DFT results

## AgZn6Al [P4/mmm]
DFT (r2SCAN) results
field gradient Vzz (Ag): 1.02 ×10²¹ V/m²
field gradient's asymmetry (Ag): 0.00
field gradient Vzz (Al): -0.37 ×10²¹ V/m²
field gradient's asymmetry (Al): 0.00
quadrupole coupling size (Al): 1.30 MHz
highest NQR line (Al): 0.390 MHz

## La3Au2Sb3 [P6_3/mmc]
r2SCAN+rVV10 results
absorption of a small sphere in water (400 to 700 nm): 13 μm²/μm³
absorption of a small sphere in water (700 to 1350 nm): 3.5 μm²/μm³

## Ca3LaZn4 [P4/mmm]
DFT (r2SCAN) results
volume: 25.0 Å³/atom

## Lu2O2Se [P-3m1]
DFT (r2SCAN) results
mean Bader charge (Lu): 2.11 e
mean Bader charge (O): -1.43 e
mean Bader charge (Se): -1.35 e

## HgTe [P63/mmc], at 0.5 GPa
HISS results
remark: doubtful: it relaxed to a cell whose proportions differ from the given one's by over 8%
calculated band gap: 0.00 eV
observed: HgTe (zincblende, F-43m) at ambient pressure: band gap 0.0 eV (298 K, zero-gap, direct)

## ScPoAt [Pmmn]
r2SCAN+rVV10 results
energy above hull: 7 meV/atom
density: 7.12 g/cm³
formation energy with spin-orbit coupling: -1.000 eV/atom
states at Fermi level with spin-orbit coupling: 0.07 per eV per atom

## a-Sb35Ag15Se50
r2SCAN+rVV10 results
remark: a learned potential made the glass
density: 5.84 g/cm³

## Ag2Cr2TiS6 [P-31m]
DFT (r2SCAN) results
calculated least direct gap: 0.76 eV

## Lu2ZnO4 [Pmc2_1]
DFT (r2SCAN) results
calculated band gap: 3.29 eV

## V6CrMn [Cmmm]
DFT (r2SCAN) results
volume: 12.6 Å³/atom

## Na3InCl6 [P-31c], electrons
r2SCAN + spin-orbit coupling results
Seebeck coefficient at 300 K (doping 1e+18 per cm³): -463 μV/K
Seebeck coefficient at 300 K (doping 1e+19 per cm³): -269 μV/K
Seebeck coefficient at 300 K (doping 1e+20 per cm³): -101 μV/K

## RbCOF3 [P2_1/c]
hybrid DFT (HSE06) results
calculated least direct gap: 8.31 eV
calculated band gap with spin-orbit coupling: 8.31 eV

## molybdenite (MoS2) [P6_3/mmc], Cl_S–Se_S
hybrid DFT (HSE06) results
remark: Cl_S–Se_S(0) has its parts in two layers
net spin moment (charge 0): 1 μB

## MgMn6Ge6 [Immm]
DFT (r2SCAN) results
net moment: 0.00 μB/atom
observed: MgMn6Ge6 (P6/mmm): saturation moment per atom 0.9385 μB (polycrystal, in a saturating field, 5 K, magnetisation at 9 T)

## Cu3TaTeS3 [R3m]
DFT (r2SCAN) results
highest phonon frequency: 420 cm-1
highest longitudinal phonon frequency at gamma: 420 cm-1
mean phonon frequency: 186 cm-1
Debye temperature of the mean phonon frequency: 356 K
widest phonon gap: 135 cm-1
zero point energy: 34.6 meV/atom

## CaHgZnS3 [P3m1]
DFT (r2SCAN) results
mean electron mass: 0.16 m_e